Al2 Mg1 (space group Fd-3m), biaxially strained by +0.75% in the (001) plane / SCAN / theoretical band gap 0.00 eV
Bi3 Cd2 Sn1 (space group C2/m) / DFT-r2SCAN / atomic volume 37.5 Å³/atom
Mg1 Se1 (space group Cmc2_1) / DFT-PBEsol / lattice constant a 4.223 Å / b lattice parameter 7.304 Å / cell parameter along the c axis 6.780 Å / density ρ 3.280 g/cm^3 / nearest-neighbor distance averaged over all atoms 2.569 Å / avg. distance from Se to its 4 NNs 2.571 Å; vs experimental value: Mg1 Se1 (cubic): density = 4.2 g/cm³
BaSe3 (space group P-421m) / GW (G0W0@PBE) / theoretical band gap 1.89 eV; vs experimental value: band gap = 1.6 eV (powder, optical absorption edge)
half-Heusler TiNiGe (space group F-43m) / DFT (LDA) / harmonic mean of the directional hole effective masses 0.877 m₀ / arithmetic mean of the Voigt and Reuss shear moduli 95.54 GPa / Young's modulus (Voigt–Reuss–Hill average) 242.1 GPa / C11 283.8 GPa / C12 118.0 GPa
Fe1 Nb1 Se3 (space group P2_1/m) / r2SCAN+rVV10 / density ρ 5.82 g/cm^3 / decomposition energy ΔEd (compound minus competing phases) 31 meV per atom / atomisation energy per atom 4.69 eV/atom / D(EF) 0.18 per eV per atom
CaNb2O4 (space group Pbcm) / DFT-r2SCAN / magnetization M 0.00 μ_B/atom
marshite (CuI) / PBEsol+D3(BJ) / atomic volume 25.1 Å³/atom; vs experimental value: volume = 29.08 Å³/atom (diffraction)
GaAl3N4 (space group Cm) / SCAN / harmonic mean of the directional hole effective masses 0.750 m₀
Cs2HgF4 (space group I4/mmm) / r2SCAN+rVV10 / density ρ 5.91 g/cm^3 / decomposition energy ΔEd (compound minus competing phases) -5 meV per atom / atomisation energy per atom 3.29 eV/atom
Au1 Cr1 Ge1 S4 (space group P2/m) / DFT-r2SCAN / density ρ 4.95 g/cm^3 / decomposition energy ΔEd (compound minus competing phases) 71 meV per atom / atomisation energy per atom 3.76 eV/atom
Ag1 La1 Se3 Sn1 (space group P3m1) / r2SCAN+rVV10 / atomic volume 26.8 Å³/atom